Simulation summary

With HSE06@PBE, we obtain for BaPCl in No. 9 a calculated smallest direct gap of 1.710 eV.

Calculations on Na5CaO2 in No. 166 with r²SCAN yield a magnetic moment of 0.00 μB/atom.

With G0W0@r²SCAN, we obtain for PbFCl-type CaHCl in No. 129 a least direct gap by G0W0 from r2SCAN of 6.40 eV and an excess of the least direct gap over the band gap by G0W0 from r2SCAN of 0.00 eV.

With HSE06, we obtain for TaNiAl in No. 216 a calculated band gap of 0.21 eV.

Calculations on Cd2C in No. 225 with PBEsol yield a density of states within about 0.2 eV of the Fermi level of 0.132 states/eV per atom.

When Pt2La (Fd-3m) is measured, the volume is 19.58 Å³/atom (diffraction). With PET-OMAD-S (machine-learned potential), we obtain for cubic Laves phase Pt2La a volume of 19.6 Å³/atom.

Calculations on TiVC in No. 160 with PBEsol yield a density of states within about 0.2 eV of the Fermi level of 0.850 states/eV per atom, a mean Fermi velocity of 2.767 10⁵ m/s, a shear modulus (Hill average) of 46.13 GPa, a Young's modulus (Hill average) of 127.7 GPa, an elastic constant C11 of 333.1 GPa and an elastic constant C12 of 120.7 GPa.

Calculations on MoP5 in No. 11 with r²SCAN yield a density of 3.89 g/cm³, an energy above competing phases of 149 meV/atom, a cohesive energy of 3.94 eV/atom and a states at Fermi level of 0.37 per eV per atom.

With r²SCAN, we obtain for Ga2Ti2V2N3 in P-3m1 (remark: the magnetic order is undecided) a largest atomic moment of 0.33 μB, a magnetisation of 0.00 T, a size of the spin polarisation at Fermi level of 0.0 % and a lead of parallel spins over the best other order of -2 meV per magnetic atom.

With PBE, we obtain for Cs4BaMnTe4 in No. 82 a density of 4.14 g/cm³, an energy above competing phases of 110 meV/atom and a cohesive energy of 2.80 eV/atom.

With GW (G0W0@r²SCAN), we obtain for OsInGa2 in No. 31 (start: r²SCAN) a calculated band gap of 0.87 eV.

In experiments on Li3Sb (Fm-3m), the volume is 17.64 Å³/atom (diffraction). With PBEsol+D3(BJ), we obtain for cubic Li3Sb a volume of 16.1 Å³/atom.

With r²SCAN, we obtain for CuFe2CrS5 in No. 62 a density of 3.84 g/cm³, an energy above competing phases of 39 meV/atom and a cohesive energy of 4.15 eV/atom.

With PBEsol, we obtain for B2 MgAg in Pm-3m (remark: without LO-TO splitting) a highest zone-center phonon of 209 cm-1.

With HSEsol, we obtain for NaLiAl2Te4 in No. 79 a calculated band gap of 1.95 eV.

With r²SCAN, we obtain for LaSb5O12 in No. 166 a share of the lattice thermal conductivity that is tunnelling between modes at 300 K by the Boltzmann equation in r2SCAN of 5 %, a ratio of the best direction's lattice thermal conductivity to the worst's at 300 K by the Boltzmann equation in r2SCAN of 1.68, a lattice thermal conductivity in its worst direction at 300 K by the Boltzmann equation in r2SCAN of 3.66 W/(m K), a mean width of the phonons, as a share of their frequency, at 300 K by the Boltzmann equation in r2SCAN of 1.5 %, a lattice thermal conductivity in its best direction at 300 K by the Boltzmann equation in r2SCAN of 6.15 W/(m K) and a free path beyond which half of the heat is carried at 300 K by the Boltzmann equation in r2SCAN of 43.9 nm.

In the lab, Ti2O3F (rutile, P42/mnm) shows a density of 4.26 g/cm³ (X-ray density, X-ray cell). Calculations on Ti2O3F in No. 38 with r²SCAN+rVV10 yield a density of 4.16 g/cm³, an energy above competing phases of 32 meV/atom, a cohesive energy of 6.61 eV/atom and a states at Fermi level of 0.48 per eV per atom.

Calculations on SrAcTl2 in Fm-3m with r²SCAN yield a volume of 34.4 Å³/atom.

With r²SCAN+rVV10, we obtain for CaIn2Te4 in No. 66 a volume of 33.9 Å³/atom.

Calculations on Au2PdIn in No. 156 with PBEsol yield a resistivity times mean free path, ρλ (in the basal plane) of 10.21 10⁻¹⁶ Ω m², a resistivity times mean free path, ρλ (along c) of 13.34 10⁻¹⁶ Ω m², a Poisson's ratio (Hill average) of 0.414, a longitudinal speed of sound in a polycrystal of 3.396 km/s, a transverse speed of sound in a polycrystal of 1.301 km/s and an elastic Debye temperature of 169.2 K.

With r²SCAN, we obtain for TiMoC2 in P63/mmc (no spin) a formation energy of -0.63 eV/atom.

Calculations on SrTeO3 in No. 40 with r²SCAN yield a formation energy of -2.07 eV/atom.

With r²SCAN, we obtain for corundum-type V2O3 in No. 167 a magnetic moment of 0.00 μB/atom.

Calculations on Ca2PtI2 in No. 166 with r²SCAN yield a magnetic moment of 0.00 μB/atom.